Computed values

r2SCAN gives MnNNi2Zn (No. 123) a d ln M/d ln V of 0.70 and a bulk modulus −V(∂P/∂V) of 181 GPa. r2SCAN predicts that Na6InSn2 (R-3m) has a ρλ product along the least favorable axis of 43.8 ×10⁻¹⁶ Ω m². r²SCAN+rVV10 predicts that As2GeTe3Y6 (No. 12) has an abs(C_Q) for As of 6.09 MHz and a max. NQR freq. (As) of 3.15 MHz. r²SCAN+rVV10 gives Fm-3m ThN(100) on Pnma LaBO3(101) a d_min (film–substrate) of 1.62 angstrom and an interfacial dipole of 1.07 eV. r2SCAN gives InPd4Si (No. 62) a plasma energy of 4.77 eV, an RMS Fermi velocity of 6.64 ×10⁵ m/s, a ρ_0 × λ of 15.0 ×10⁻¹⁶ Ω m², a smallest principal plasma frequency of 4.41 eV, a maximum Drude plasma frequency of 5.41 eV and a best-axis ρλ of 11.6 ×10⁻¹⁶ Ω m². r²SCAN+rVV10 gives MnIrTe4 (P2/m) a NN Ir–Te separation of 2.65 angstrom and a NN Mn–Te separation of 2.71 angstrom. PBEsol gives O6ScTaTi(100) (No. 102) (4.7 Å film) a VBM depth below vacuum of 7.9 eV. r2SCAN predicts that Hf3MgN4 (No. 221) has a r2SCAN resistivity of a square wire of width 8 nm at room temperature of 24.6 micro-ohm cm. PBEsol predicts that BaAl2Ge2 (I4/mmm) has a volume per atom of 23 Å^3/atom. As measured, BaAl2Ge2 (I4/mmm) has a volume of 23.56 Å³/atom (diffraction). r2SCAN predicts that Ga5P3Se2S (Pmm2) has a n (E ∥ a) of 2.825, a n (E ∥ b) of 2.785 and a refractive index n_c (E ∥ c) of 2.792. HSE06 gives AgBiCl2S (No. 63) a calculated energy gap of 2.0 eV. r²SCAN+U+rVV10 predicts that Ca2O6TiW (No. 14) has a G-modulus of 87 GPa and a Young modulus of 228 GPa.